Computed values

- tetragonal P2Sr2Zn in I4/mmm, no. 139: PBEsol average volume per atom 29 Å3/atom
- Y3Tl2Zn in P-3m1: LDA average volume per atom 24 Å3/atom
- tetragonal CdLi2O4Si in I-42m, no. 121: r2SCAN average volume per atom 11 Å3/atom [experimental value: CdLi2O4Si (Pnma): volume 11.11 Å³/atom (diffraction)]
- orthorhombic GeIn2Sr3 in Cmcm, no. 63: r2SCAN+rVV10 average volume per atom 33 Å3/atom
- tetragonal CuH2Ti2 in I4/mmm, no. 139: r2SCAN average volume per atom 10 Å3/atom
- hexagonal As3Rh6SbTh in P-6m2, no. 187: r2SCAN average volume per atom 17 Å3/atom
- orthorhombic potassium triniobate (KNb3O8) in Cmcm, no. 63: r2SCAN average volume per atom 15 Å3/atom [experimental value: volume 14.91 Å³/atom (diffraction)]
- orthorhombic Co6Ga2Nb3Si in Immm, no. 71: r2SCAN average volume per atom 13 Å3/atom
- monoclinic Ba2Co2O5 in C2/c, no. 15: r2SCAN+U average volume per atom 16 Å3/atom
- tetragonal AgAl2LiS4 in I-4, no. 82: r2SCAN+rVV10 average volume per atom 20 Å3/atom
- L12 Pt3Y in Pm-3m, no. 221, biaxially strained by +1% in the (001) plane: PBEsol average volume per atom 17 Å3/atom [experimental value: unstrained Pt3Y (Pm-3m): volume 16.93 Å³/atom (diffraction)]
- diamond-cubic Ge in Fd-3m, at 4.5 GPa: MS2 average volume per atom 22 Å3/atom [experimental value: Ge (Fd-3m) at ambient pressure: volume 22.64 Å³/atom (298 K, diffraction)]
- monoclinic C3U2W2 in C2/m, no. 12: r2SCAN average volume per atom 14 Å3/atom
- rhombohedral CoFeO6Tl2 in R3, no. 146: r2SCAN+U average volume per atom 11 Å3/atom
- CuTlGe2P4 in I-4: r2SCAN average volume per atom 21 Å3/atom
- tetragonal Ir5P2Sc2 in P4/mmm, no. 123: r2SCAN average volume per atom 15 Å3/atom
- L11 CuPt, P = 15 GPa: PBE average volume per atom 13 Å3/atom
- tetragonal Cl4PdTl2 in P4/mmm, no. 123: r2SCAN average volume per atom 31 Å3/atom [experimental value: volume 31.39 Å³/atom (diffraction)]
- tetragonal Br2Cl2Rb2Sn in I4/mmm, no. 139: r2SCAN+rVV10 average volume per atom 37 Å3/atom
- CsCl-type nickel beryllide: PET-OMAD-S (machine-learned potential) average volume per atom 9 Å3/atom
- tetragonal AlHgInTe4 in I-4, no. 82: HSE06 average volume per atom 34 Å3/atom
- tetragonal strontium dicarbide in I4/mmm, no. 139, [110] axis strained uniaxially by +2%: TPSS average volume per atom 19 Å3/atom [experimental value: unstrained SrC2 (I4/mmm): volume 19.09 Å³/atom (diffraction)]
- monoclinic strontium hypophosphite (Sr(H2PO2)2) in C2/c, no. 15: r2SCAN+rVV10 average volume per atom 12 Å3/atom [experimental value: volume 12.49 Å³/atom (293 K, diffraction)]
- hexagonal B6HfTb2 in P6/mmm, no. 191: PBE average volume per atom 11 Å3/atom
- monoclinic CdCuP2Y in P2_1/m, no. 11: r2SCAN+rVV10 average volume per atom 19 Å3/atom
- tetragonal Ru2SiTi in P4/mmm, no. 123: PBE average volume per atom 14 Å3/atom
- t-hafnia: PBEsol average volume per atom 11 Å3/atom [experimental value: HfO2 (P21/c): volume 11.53 Å³/atom (diffraction)]
- Ti in P6/mmm: AM05 average volume per atom 16 Å3/atom [experimental value: Ti (P63/mmc): volume 17.66 Å³/atom (diffraction)]
- cubic Cu2GeLi in Fm-3m, no. 225: LDA average volume per atom 12 Å3/atom [experimental value: volume 12.78 Å³/atom (diffraction)]
- tetragonal BiSbTh in I4/mmm, no. 139: r2SCAN average volume per atom 31 Å3/atom
- rhombohedral As2S2Ti in R-3m, no. 166: PBE+D3 average volume per atom 19 Å3/atom
- orthorhombic indium monosulfide (InS) in Pnnm, no. 58: r2SCAN average volume per atom 25 Å3/atom [experimental value: volume 23.29 Å³/atom (diffraction)]